Reported measurements

According to lab measurements, MoSi2 (hexagonal C40, P6222, Z = 3, metastable phase) has a unit cell volume of 121.8 Å³.
In the laboratory, WBe2 (MgZn2 type, P63/mmc, Z = 4) shows a unit cell volume of 124 Å³.
According to lab measurements, CdAu (Pmma, Z = 2, diffraction) has a unit cell volume of 73.1 Å³.
According to lab measurements, Mn3TeO6 (R-3, hexagonal axes, Z = 6, 293 K, diffraction) has a unit cell volume of 726.8 Å³.
In the laboratory, HoGa3 (Pm-3m, 4 atoms per cell, diffraction) shows a unit cell volume of 75.47 Å³.
According to lab measurements, CrO(OH) (grimaldiite, R-3m, hexagonal axes, 12 atoms per cell) has a unit cell volume of 102.5 Å³.
In the laboratory, TiSiPt (Pnma, Z = 4, powder XRD) shows a unit cell volume of 176.7 Å³.
In the laboratory, Hf2Si (tetragonal, I4/mcm, Z = 4) shows a unit cell volume of 218.8 Å³.